First-principles data

LiNbNiO₄ (space group P4₃22); r2SCAN+U; calculated direct band gap 4.17 eV
CNb₂O₇ (space group P1̄); hybrid DFT (HSE06); calculated direct band gap 4.40 eV; calculated band gap with SOC 4.03 eV
BaO₃Sr₂ (space group P3̄m1); hybrid DFT (HSE06); calculated direct band gap 4.15 eV
Mo₃O₁₆P₃ (space group P1̄); hybrid DFT (HSE06); calculated direct band gap 1.11 eV
RbVO3 (space group Pbcm); hybrid DFT (HSE06); calculated direct band gap 4.72 eV [measured: band gap = 3.1 eV (powder, 295 K, diffuse reflectance)]
GaSc₃Te₆ (space group Cmc2₁); hybrid DFT (HSE06); calculated direct band gap 1.22 eV; calculated band gap with SOC 0.96 eV; calculated smallest same-k valence-to-conduction gap with SOC 1.12 eV
KTlPu2Br8 (space group P2/m); r2SCAN+U; calculated direct band gap 1.95 eV; calculated band gap with SOC 1.79 eV
Ag₅Cl₂F₅ (space group P1̄); hybrid DFT (HSE06); calculated direct band gap 0.40 eV
AgCl₈Li₂Ru (space group P2/m); hybrid DFT (HSE06); calculated direct band gap 1.33 eV
AlCa₃Sb₄Y (space group P1), NSP calculation; DFT (r2SCAN); calculated direct band gap 0.50 eV
Li₄Np₃S₈ (space group R3̄m); hybrid DFT (HSE06); calculated direct band gap 2.44 eV
Cl₂HfO₆P₂ (space group P3̄m1); r2SCAN+rVV10; calculated direct band gap 5.33 eV; calculated band gap with SOC 5.12 eV